DFT results

HSE06 hybrid DFT run on rocksalt RbH, lithium at an interstitial site finished: (1+/0) thermodynamic transition level above the valence band edge = 3.77 eV, (1+/0) thermodynamic transition level below the conduction band edge = 0.13 eV
r2SCAN meta-GGA run on beta-MoGe2, T = 300 K (remark: metallic, and in good metals electrons carry most of the heat; the lattice part leaves out scattering by electrons, so may be too high) finished: Wiedemann–Franz electronic thermal conductivity at room temperature = 27 W m-1 K-1, κL,a = 23 W m-1 K-1, lattice thermal conductivity along [010] = 23 W m-1 K-1, c-axis phonon thermal conductivity kph = 18 W m-1 K-1
an estimate of Ce³⁺'s light (PBEsol ΔSCF and a learned potential's force constants, scaled to measurement) run on Sr2LaAlO5 [Fmmm, no. 69] finished: est. Ce(III) 5d-to-4f transition energy in emission = 2.28 eV
r2SCAN meta-GGA run on Zr3Co4Ga2 [C2/m, no. 12] finished: average Bader volume of Zr = 14.9 Å^3, average Bader volume of Co = 15.9 Å^3, average Bader volume of Ga = 15.9 Å^3
r²SCAN+rVV10 run on rhombohedral nickel carbide (10-14)/orthorhombic Pd3S(001) finished: ideal work of separation (W_sep) = 3.53 J/m², minimum interfacial distance = 2.02 Å, contact potential difference V_CPD = 0.0228 eV
r²SCAN+U run on V2O3 [P1, no. 1] finished: calculated minimum vertical gap between the valence and conduction bands = 1.10 eV [experimental value: V2O3 (C2/c): band gap 0.6 eV (at an unstated temperature)]
r2SCAN meta-GGA run on Fe2RhAu [P4/mmm] finished: density of electronic states at εF = 0.62 per eV per atom
r2SCAN meta-GGA run on Hf4AsP3 [R-3m] (remark: metallic, and in good metals electrons carry most of the heat) finished: Pugh's ductility index (B/G) = 1.78, longitudinal speed of sound = 5.04 km s⁻¹, transverse speed of sound = 2.86 km s⁻¹, mean sound velocity vm = 3.18 km s⁻¹, Debye temperature (ΘD) = 359 K, minimum lattice thermal conductivity κ_min = 0.86 W m-1 K-1
r2SCAN meta-GGA run on Ti4Rh5In [P4/mmm] finished: reflectance at a wavelength of 450 nm = 50 %, reflectance at a wavelength of 550 nm = 47 %, reflectance at a wavelength of 633 nm = 46 %, reflectance at a wavelength of 650 nm = 47 %
DFT-LDA run on TlF [P4/nmm, no. 129] finished: softest optical mode frequency at q = 0 (negative if unstable) = 40.03 cm⁻¹
SOGGA run on Hf3FeIr2 [P4/mmm, no. 123], +2.4% isotropic strain within the (001) plane (remark: doubtful) finished: magnetic moment per atom = 0.09 Bohr magnetons per atom
r2SCAN meta-GGA run on SrMgB12 [P4/mmm, no. 123] finished: electric field gradient Vzz at Sr = 0.193 ×10²¹ V/m², asymmetry parameter of the electric field gradient at Sr = 0.00, Sr quadrupolar coupling magnitude = 1.42 MHz, highest zero-field quadrupole resonance frequency of the Sr nuclei = 0.237 MHz, electric field gradient Vzz at Mg = -0.043 ×10²¹ V/m², asymmetry parameter of the electric field gradient at Mg = 0.00
Boltzmann equation in PET-MAD, on a structure that the potential relaxed and DFT didn't, with Cd's mass set to 65.4 run on CdIn4P4S [R3m, no. 160], temperature: 300, grain: 20, mass of: Cd, mass: 65.4 finished: average lattice thermal conductivity at room temperature for a grain size of 20 nm (BTE, machine-learning potential, atomic mass of one element changed) = 3.29 W m-1 K-1
r2SCAN meta-GGA run on Hg3BeS2Se2 [Cmm2, no. 35] finished: hole conductivity effective mass (directional harmonic mean) = 0.799 m₀, median optical excitation energy = 3.967 eV
r²SCAN+rVV10 run on C14H4O6 [P21/c] finished: valence-band separation Ev1 − Ev2 = 0.00 eV
r²SCANh run on rock-salt BaS [Fm-3m] finished: heat of formation = -2.47 eV atom⁻¹ [experimental value: formation enthalpy -110 kcal/mol (298 K)]
BEEF-vdW run on CsRu2As2 [I4/mmm, no. 139] finished: mean density of states in a window of roughly ±0.4 eV centred on EF = 0.797 states/eV per atom
r²SCAN+rVV10 run on C6H15N3O9 [P21, no. 4] finished: a-axis hole effective mass = 1.1 m₀, hole effective mass along the b axis = 20 m₀
optB88-vdW run on Ge2H4O2SSe [Pc], at 3 GPa finished: average electron effective mass = 0.65 m₀
r2SCAN meta-GGA run on Ag3Zn12Al [P4/mmm, no. 123] finished: electric field gradient Vzz at Al = 0.06 ×10²¹ V/m², asymmetry parameter of the electric field gradient at Al = 0.00, Al quadrupolar coupling magnitude = 0.218 MHz, highest zero-field quadrupole resonance frequency of the Al nuclei = 0.065 MHz
r²SCAN+rVV10 run on ordered GeSe0.5S0.5 [P21/m, no. 11] finished: average Bader charge of Ge = 0.77 e, average Bader charge of Se = -0.68 e, average Bader charge of S = -0.86 e
r²SCAN+rVV10 run on La6PtAs2 [P-62m, no. 189] finished: density of electronic states at εF = 0.79 per eV per atom
r2SCAN meta-GGA run on Er2(SeO3)3 [P-1, no. 2], T = 300 K finished: phononic part of the thermal conductivity = 2.0 W m-1 K-1, isotopically pure κph = 2.1 W m-1 K-1, phonon thermal conductivity for a grain size of 100 nm = 1.6 W m-1 K-1, phononic thermal diffusivity = 0.96 mm²/s, volumetric specific heat at constant volume = 2.14 MJ/(m³ K), heat-capacity-weighted mean anharmonic linewidth relative to frequency (%) = 3.4
r2SCAN meta-GGA run on TmSc2Bi [Cmcm] finished: theoretical density = 7.45 g/cm3, ΔE vs. competing phases = 14 meV per atom, Fermi-level density of states = 0.62 per eV per atom